Calculated properties

| Compound | Symmetry | Case | Functional | Remark | Result | experiment |
|---|---|---|---|---|---|---|
| Hf2N2S | P-3m1 | - | HSE | - | calculated band gap 1.76 eV | - |
| rhombohedral YKSe$_{2}$ | R$\bar{3}$m | - | HSE | - | calculated band gap 2.77 eV | - |
| orthorhombic Fe$_{2}$NdLaO$_{6}$ | Pmc2$_{1}$ | - | r2SCAN+U | - | shear modulus 85 GPa; Young's modulus 220 GPa | - |
| tetragonal germanium disulfide | I$\bar{4}$2d | - | r²SCAN | without LO-TO splitting | highest zone-center phonon 404 cm⁻¹ | - |
| trigonal Mo$_{2}$ScAgO$_{8}$ | P$\bar{3}$m1 | - | r²SCAN | - | magnetic moment 0.00 μB per atom | - |
| hexagonal WTaSi$_{4}$ | P6$_{4}$22 | - | r²SCAN | - | magnetic moment 0.00 μB per atom | - |
| tetragonal Ru$_{2}$ScZr | P4/mmm | - | DFT-LDA | - | calculated band gap 0.00 eV | - |
| O3-TiNaO$_{2}$ | - | - | GGA-PBEsol | - | volume 10.4 Å³ per atom | - |
| triclinic Al$_{3}$La$_{2}$GeH$_{2}$ | P1 | - | r²SCAN | - | magnetic moment 0.00 μB per atom | - |
| zinc-blende InP | F-43m | -1% uniaxial strain along [111] | GGA-PBEsol | - | shear modulus (Hill average) 32.28 GPa; Young's modulus (Hill average) 83.73 GPa; energy relative to the unstrained cell 0.909 meV/atom; uniaxial stress, positive in tension -1.087 GPa; Poisson's ratio (Hill average) 0.297 | unstrained InP (F-43m): shear modulus 34.3 GPa (isotropic average of measured elastic constants), Poisson's ratio 0.36; unstrained InP (zincblende, F-43m): Young's modulus 92 GPa (single crystal, 300 K, any direction within (111) plane, derived from measured elastic constants, ultrasound velocity) |
| SnZrSe4 | I-4 | - | GGA-PBEsol | doubtful | mean electronic relative permittivity 8.545; long-wavelength refractive index (mean over directions) 2.923 | - |
| zinc blende boron arsenide | - | +1.2% (001) biaxial strain | r²SCAN | - | calculated smallest direct gap 3.233 eV | unstrained BAs (F-43m): smallest direct gap 4.12 eV (298 K, ellipsometry) |
| trigonal Ni$_{3}$TeI$_{5}$ | P31m | - | r²SCAN | - | density 5.67 g/cm³; cohesive energy 2.73 eV/atom | - |
| Li2W2P3Cl | R-3m | - | r²SCAN | - | calculated band gap 0.00 eV | - |
| orthorhombic LiGeIrO$_{4}$ | Imma | start: r²SCAN | GW (G0W0 from r2SCAN) | - | calculated band gap 4.06 eV | - |
| germanium (dopant: gallium, concentration: 10^19.88 atoms/cm³, growth temperature: 800 °C) | - | - | HSE with exchange set by host (25% Si, 33% Ge) | - | log10 of the holes per cm³ 19.88; acceptor level 0.00983 eV; log10 of the solubility per cm³ 20.64; supersaturation -0.490 eV | - |
| orthorhombic LaBC$_{5}$ | Amm2 | - | r²SCAN | - | magnetic moment 0.00 μB per atom | - |
| triclinic Tl$_{3}$ReO$_{2}$C$_{4}$N$_{4}$ | P$\bar{1}$ | - | r²SCAN | - | volume 20.3 Å³ per atom | - |
| monoclinic lead fluoride sulfate | C2/c | - | r2SCAN+rVV10 | - | volume 14.2 Å³ per atom | volume 14.53 Å³/atom (diffraction) |
| SrCuGe3 | I4mm | - | PBEsol with the coupling to phonons | - | Sommerfeld coefficient γ 4.02 mJ/(mol K²) | - |
| orthorhombic PdSeS (1 0 0) surface | Pca2$_{1}$ | 5.8 Å thick layer | GGA-PBE | - | surface electron affinity 4.59 eV | - |
| Li2HfN2 | P-3m1 | - | r2SCAN, with polar phonons by Feynman's polaron | - | mass of the holes' large polaron 0.796 mₑ | - |
| orthorhombic Cr$_{2}$CsNS$_{2}$ | Pmm2 | - | r2SCAN+rVV10 | - | formation energy -1.04 eV per atom | - |
| rhombohedral NaTaB$_{2}$O$_{6}$ | R$\bar{3}$ | - | r2SCAN with spin-orbit coupling | - | spin splitting at the valence edge in r2SCAN 0.000 meV; Rashba coefficient of the valence edge in r2SCAN 0.00 eV Å; spin splitting at the conduction edge in r2SCAN 0.000 meV; Rashba coefficient of the conduction edge in r2SCAN 0.00 eV Å; valley splitting of the valence edge in r2SCAN 0.000 meV | - |